Computed values

Experimentally, K4Au6S5 (P-62c) has a volume of 26.39 Å³/atom (diffraction). According to r²SCAN+rVV10, K4Au6S5 (P-62c) has a volume per atom of 25.8 Å³ per atom.

At the DFT (PBEsol) level, Cs2RbMg3H9 (#166) (-2% uniaxial strain along [11-20]) shows a volume per atom of 15.4 Å³ per atom.

At the r2SCAN meta-GGA level, Sc8Zr2In (#12) shows a volume per atom of 24.0 Å³ per atom.

According to r2SCAN meta-GGA, CaMg2WO6 (#146) has a volume per atom of 11.5 Å³ per atom.

According to DFT (PBEsol), ordered In0.6Al0.4As0.2Sb0.8 (#160) has a volume per atom of 31.0 Å³ per atom.

According to PET-OMAD-S (machine-learned potential), HfNb2Pd15Si3 (#65) (-0.8% uniaxial strain along [010]) has a volume per atom of 15.0 Å³ per atom.

According to r2SCAN meta-GGA, UCoP2 (#129) has a volume per atom of 16.1 Å³ per atom.

According to DFT (PBEsol), La4Pd3O8 (I4/mmm) has a volume per atom of 14.3 Å³ per atom.

According to r²SCAN+U, NaVF4 (#14) has a volume per atom of 12.8 Å³ per atom.

At the r2SCAN meta-GGA level, CaYAl3O7 (#4) shows a volume per atom of 12.4 Å³ per atom.

When Cu2SnS3 (Cc) is measured, the volume is 20.06 Å³/atom (293 K, diffraction). At the r2SCAN meta-GGA level, mohite (dicopper tin trisulfide) shows a volume per atom of 20.0 Å³ per atom.

At the CHGNet 0.3.0 (machine-learned potential) level, ordered BeS0.5Se0.5 (#115) (+0.8% uniaxial strain along [110]) shows a volume per atom of 16.0 Å³ per atom.

According to HSE06 hybrid DFT, CdPt2Si2 (#12) has a volume per atom of 16.8 Å³ per atom.

According to r2SCAN meta-GGA, Sc4As3Se (#65) has a volume per atom of 20.5 Å³ per atom.

According to DFT (PBEsol), LiSi2As3 (#44) has a volume per atom of 21.3 Å³ per atom.

According to r2SCAN meta-GGA, MnAu9Cu2 (#123) (at 10 GPa) has a volume per atom of 15.5 Å³ per atom.